Simulation summary

Calculations on Li4N6Si2Sr3 (space group Cm, No. 8) with an estimate of Ce³⁺'s light (PBEsol ΔSCF and a learned potential's force constants) yield an estimated Ce³⁺ Stokes shift of 0.40 eV and a predicted full width at half maximum of each of the two Ce³⁺ emission sub-bands at 300 K of 263 meV.
With r²SCAN+rVV10, we obtain for CoCrS2 (space group P-4m2, No. 115) an imaginary part of the interband dielectric function at 0.5 eV of 6.8, an imaginary part of the interband dielectric function at 0.75 eV of 4.7, an imaginary part of the interband dielectric function at 1 eV of 9.0, an imaginary part of the interband dielectric function at 1.25 eV of 11, an imaginary part of the interband dielectric function at 1.5 eV of 7.7 and an imaginary part of the interband dielectric function at 2 eV of 7.7.
With AFQMC, we obtain for CdI2-type silicon(IV) sulfide (space group P-3m1, No. 164) an E_coh per atom of 4.262 eV/atom. As measured, SiS2 (Ibam) has a cohesive energy of 4.21 eV per atom (heats of formation).
Calculations on IrGa on AlSb(001) with r2SCAN meta-GGA yield an interfacial energy of 0.23 J m⁻².
With rev-vdW-DF2, we obtain for MoCu6Al (space group P4/mmm) (remark: doubtful: it includes the strain energy of another functional's geometry) a ΔHf of 0.09 eV/atom.
With r2SCAN meta-GGA, we obtain for BiInNi2Zr2 (space group I-42d, No. 122) a highest phonon frequency ω_max of 244 cm⁻¹, a highest LO phonon frequency at Γ of 244 cm⁻¹, a mean vibrational frequency of 162 cm⁻¹, an equivalent Debye temperature for the first phonon frequency moment of 310 K, a largest frequency gap in the phonon band structure of 10 cm⁻¹ and a zero-point energy (ZPE) of 30.1 meV per atom.
Calculations on amorphous Hf-Ti-Lu-O (cation ratio Hf:Ti:Lu = 60:35:5) with r²SCAN+rVV10 (remark: a learned potential made the glass) yield a mass density of 7.667 g/cc, an elastic modulus (E) of 133.901 GPa, an avg. CN of cations of 6.198, an average bond length of 2.063 Å and a per-atom formation energy of -3.587 eV/atom.
Calculations on BaGe2N5P (space group P212121, No. 19) (wavelength: 248, thickness: 2000, diameter: 50, bias: 3, gap: HSE06, bands: semilocal) with HSE06, with r²SCAN's spin-orbit correction yield a theoretical energy gap of the photodiode's absorbing layer of 3.83 eV.
With HSE06 + spin-orbit coupling, we obtain for the MgS0.5Se0.4375Te0.0625/In0.4375Ga0.5625As0.8125P0.125Sb0.0625 interface grown on InP(110) (remark: this method failed a lab check: barrier for electrons) a conduction-band offset (In0.4375Ga0.5625As0.8125P0.125Sb0.0625 minus MgS0.5Se0.4375Te0.0625) of -0.973 eV.
Calculations on At2ClY (space group R3m, No. 160) with rev-vdW-DF2 yield a theoretical energy band gap of 1.66 eV.
With r²SCAN shifted to the HSE06 gap + spin-orbit coupling, we obtain for ORb2S3U (space group Immm, No. 71) an a-axis refractive index at 589 nm of 2.53, an index of refraction along b at a wavelength of 589 nm of 2.21 and a refractive index nc at 589 nm of 2.94.
Calculations on CuAl2Si2O7F2 (space group Pnma) (at 600 K) with r2SCAN meta-GGA yield a phonon frequency below which 50% of the heat is carried of 76 cm⁻¹ and a phonon frequency below which 90% of the heat is carried of 268 cm⁻¹.
With DFT-LDA, we obtain for ScInW2O8 (space group P-3m1) (remark: doubtful: it includes the strain energy of another functional's geometry) a ΔHf of -2.48 eV/atom.
With HSE06 + spin-orbit coupling, we obtain for In0.4375Al0.5Ga0.0625Sb/In0.5625Al0.4375Sb on In0.625Ga0.375Sb(001) a conduction-band offset (In0.5625Al0.4375Sb minus In0.4375Al0.5Ga0.0625Sb) of -0.040 eV, a valence-band offset (In0.4375Al0.5Ga0.0625Sb minus In0.5625Al0.4375Sb) of 0.006 eV, a theoretical band gap Eg of In0.4375Al0.5Ga0.0625Sb of 0.914 eV and a theoretical band gap Eg of In0.5625Al0.4375Sb of 0.880 eV.
With r2SCAN meta-GGA, we obtain for CuNi4S8 (space group F-43m, No. 216) a principal component of the electric field gradient at the copper site of 0.00 ×10²¹ V/m², a principal component of the electric field gradient at the nickel site of -1.20 ×10²¹ V/m², an electric field gradient asymmetry η at the nickel nucleus of 0.00, a Ni quadrupolar coupling magnitude of 4.71 MHz and a position of the highest-frequency peak in the nickel NQR spectrum of 2.36 MHz.
Calculations on AuCuNi2 (space group I-4m2, No. 119) with HSE06 hybrid DFT yield a theoretical energy band gap of 0.00 eV.
Calculations on a Si dopant on an Al site in magnesium thioaluminate (space group R-3m, No. 166) with HSE06 hybrid DFT yield a (-1/+1) thermodynamic transition level above the valence band edge of 1.84 eV and a (-1/+1) thermodynamic transition level below the conduction band edge of 1.14 eV.
With TASK, we obtain for CGeSi5Sn (space group P222, No. 16) (uniaxial strain ∥ [001]: +3%, transverse dimensions constant) a density of states N(E) averaged over approximately EF ± 0.2 eV of 0.076 states/eV per atom.
With RPBE, we obtain for Ag2AlAu8 (space group C2/m, No. 12) (remark: on (51−1)) a double-layer capacitance (RPBE) of 14.8 μF/cm² and a DFT-RPBE potential of zero charge (pzc) of 0.08 V.
Calculations on an Al dopant on a Ni site in Ni2PTe2 (space group P63/mmc, No. 194) (site fraction 1/12) with r²SCAN+rVV10 (remark: doubtful) yield an energy of substitution of -0.17 eV.
With HSE06 hybrid DFT, we obtain for the (001) surface of Ba2SiTe2S2 (space group P21/m) (ending in Ba over Te, from the bulk band edges) a surface ionisation energy of 4.05 eV.
With r2SCAN meta-GGA, we obtain for defect chalcopyrite Al2HgSe4 (space group I-4, No. 82) (remark: signs depend on the cell's orientation) a r41 Pockels coefficient of -5.48 pm/V, a r63 Pockels coefficient of -5.02 pm/V, a r51 Pockels coefficient of 1.07 pm/V and a r13 Pockels coefficient of 0.72 pm/V.
With DFT (PBEsol), we obtain for NNbO (space group I41md, No. 109) (remark: doubtful: two programs disagree under PBEsol) a C11 of 438.3 GPa, a VRH Poisson's ratio of 0.355 and a polycrystalline P-wave velocity of 7.264 km/s.
With r2SCAN meta-GGA, we obtain for the AlGeSr (11-22) surface (space group P-6m2, No. 187) a γ_surf of 0.73 J m⁻².